1. CoCrO(PO4) [Pnma]: r2SCAN+U theoretical band gap 2.85 eV
2. zinc-blende beryllium selenide [F-43m], pressure: 12 GPa: PET-OMAD-S (machine-learned potential) bulk modulus 123 GPa; vs measured: BeSe (F-43m) at ambient pressure: bulk modulus = 92.2 GPa
3. fluorite cadmium difluoride [Fm-3m], (001) in-plane biaxial strain of +0.75%: GW (G0W0@PBE) theoretical smallest direct gap 6.152 eV; vs measured: unstrained CdF2 (Fm-3m): smallest direct gap = 8.4 eV
4. TlCl [Fm-3m]: DFT-PBE mean electron effective mass 0.37 m_e; vs measured: TlCl (CsCl structure, Pm-3m): electron mass = 0.56 m_e (polaron mass, R point)
5. ReP2 [C2/m]: DFT-r2SCAN net magnetic moment 0.00 μB/atom
6. AuIn2 [Fm-3m], -0.5% uniaxial strain along [001]: DFT-PBEsol resistivity from phonons at 300 K (in the basal plane) 7.711 μΩ cm, resistivity from phonons at 300 K (along c) 7.838 μΩ cm, electron-phonon coupling constant λ 0.391, electrons' mean free path at 300 K 15.34 nm; vs measured: unstrained AuIn2 (Fm-3m): resistivity = 8 μΩ cm (295 K, quoted from Jan et al.), resistivity = 6.3 μΩ cm (273 K)
7. TaSi2C3 [P3m1]: DFT-PBEsol (remark: without LO-TO splitting) highest zone-center phonon frequency 785 cm-1
8. AgBiPd2O6 [Cmmm]: r2SCAN+rVV10 largest atomic moment 0.17 μB, magnetisation 0.03 T, size of the spin polarisation at Fermi level 33 %, lead of parallel spins over the best other order 7.3 meV per magnetic atom
9. CsPt [P63/mmc]: r2SCAN+rVV10 shear modulus 12 GPa, Young's modulus 33 GPa
10. hcp metallic silver [P63/mmc], +3% [1-100] uniaxial strain, lateral dimensions fixed: SCC-DFTB (tight binding) lowest optical phonon at the zone centre (negative if imaginary) 39.62 cm⁻¹
11. ordered In0.5Ga0.5N [P3m1], (0001) in-plane biaxial strain of -3%: DFT-PBEsol bulk modulus 184 GPa
12. ScInN2 [R-3m], +1.6% uniaxial strain along [0001]: DFT-PBEsol lattice constant a 3.242 Å, lattice constant c 15.82 Å, density 6.499 g/cm³, mean distance to the nearest neighbour 2.270 Å, shortest distance from Sc to its first shell of neighbours 2.251 Å, longest distance from Sc to its first shell of neighbours 2.251 Å
13. ThAsS [P4/nmm]: phonons alone in PBEsol, at 300 K mean free path of electrons at 300 K 8.5 nm
14. ZrSSe, two-dimensional (2D) nanosheet, parallel bilayer, S-on-Zr stacking: PBE+D3(BJ) binding energy of the two layers 0.359 J/m²
15. AgAu [P4/mmm]: PET-OMAD-S (machine-learned potential) shear modulus (Hill average) 38.14 GPa, Young's modulus (Hill average) 104.5 GPa, highest zone-centre vibration of the computed cell 160.9 cm⁻¹, energy of mixing from Au and Ag in the Fm-3m structure -57.90 meV/atom, Poisson's ratio (Hill average) 0.370, longitudinal speed of sound in a polycrystal 3.503 km/s
16. InAl2P3 [P3m1]: HSE06@PBE theoretical band gap 1.96 eV
17. Nb8CN7 [P-3m1]: DFT-PBE density of states within about 0.4 eV of the Fermi level 0.276 states/eV per atom
18. tetragonal PdO [P42/mmc]: DFT-PBEsol (remark: doubtful) mean linear thermal expansion coefficient at 300 K 5.367 10⁻⁶/K, thermal expansion coefficient along the c axis at 300 K 6.164 10⁻⁶/K; vs measured: linear thermal expansion coefficient = 6.7 10⁻⁶/K (tetragonal, along a, 293 to 1023 K), linear thermal expansion coefficient = 7.7 10⁻⁶/K (tetragonal, along c, 293 to 1023 K)
19. Nb2WMoS8 [Cm], sheet, 2 layers: PBE+D3(BJ) cleavage energy 0.62 J/m2
20. Ba6Pa2O11 [P1], spin-unpolarized: DFT-r2SCAN formation energy -3.28 eV/atom
21. PtCu [P63/mmc]: DFT-r2SCAN formation energy 0.28 eV/atom
22. Pb2TiSnO6 [Pmm2], in the Pb2ZrSnO6 lattice: DFT-r2SCAN theoretical smallest direct gap 2.418 eV
23. Li2SrSi2 [I4/mmm]: DFT-r2SCAN density 2.45 g/cm³, cohesive energy 3.21 eV/atom, states at Fermi level 0.331 per eV per atom
24. Ba8Ti3SiS16 [Pm]: DFT-r2SCAN formation energy -2.07 eV/atom
25. dicobalt phosphide (Co2P) [Amm2]: DFT-r2SCAN density 7.75 g/cm³, energy above competing phases 66 meV/atom, states at Fermi level 0.55 per eV per atom; vs measured: Co2P (Pnma): density = 7.4 g/cm³ (pycnometry)
26. Cs3LuCl6 [Fm-3m]: DFT-r2SCAN formation energy -2.42 eV/atom
27. BaBeAs2 [I4/mmm]: r2SCAN+rVV10 share of sunlight that a flat surface absorbs 53 %, plasmonic quality −ε1/ε2 at 555 nm 0.00, reflectance at 555 nm 31 %, contrast of the reflectance between polarisations at 555 nm 3 points
28. GdNb3Mo2H4 [P4/mmm]: DFT-r2SCAN density 8.43 g/cm³, cohesive energy 4.69 eV/atom, states at Fermi level 0.30 per eV per atom
29. ordered Mg0.5Zn0.5Se [R3m]: DFT-PBEsol bulk modulus 55 GPa
30. delafossite PdCoO2 (11-20) [R-3m], 8.4 Å thick: DFT-r2SCAN work function 4.66 eV; vs measured: PdCoO2 (R-3m): work function = 7.8 eV (single crystal, (0001) face, scanning tunnelling microscopy)
31. AcTeBr [P21/c]: DFT-HSE06 theoretical least direct gap 2.93 eV
32. TaV [Pm-3m]: DFT-PBEsol phonon-limited resistivity at 300 K 18.3 μΩ cm